{"formula": "Gd2Te4O11 (C2/c, Z = 4, diffraction)", "source": "measured", "volume of the conventional unit cell [Å³]": 997.3}
{"formula": "Mg3Al2Si3O12 (pyrope, Ia-3d, 160 atoms per cell, synthetic end member)", "source": "measured", "volume of the conventional unit cell [Å³]": 1505}
{"formula": "Tm2S3 (P21/m, Z = 4, diffraction)", "source": "measured", "volume of the conventional unit cell [Å³]": 449.1}
{"formula": "TaSe2 (2H, P63/mmc, Z = 2)", "source": "measured", "volume of the conventional unit cell [Å³]": 129.6}
{"formula": "Nb3Al2N (cubic, P4332, Z = 4)", "source": "measured", "volume of the conventional unit cell [Å³]": 348}
{"formula": "Dy3InN (Pm-3m, 5 atoms per cell, experimental value quoted from earlier work)", "source": "measured", "volume of the conventional unit cell [Å³]": 109.6}
{"formula": "TaSe2 (Fmm2, 12 atoms per cell, diffraction)", "source": "measured", "volume of the conventional unit cell [Å³]": 497.1}
{"formula": "ZnO (wurtzite, P63mc, 4 atoms per cell, 300 K)", "source": "measured", "volume of the conventional unit cell [Å³]": 47.66}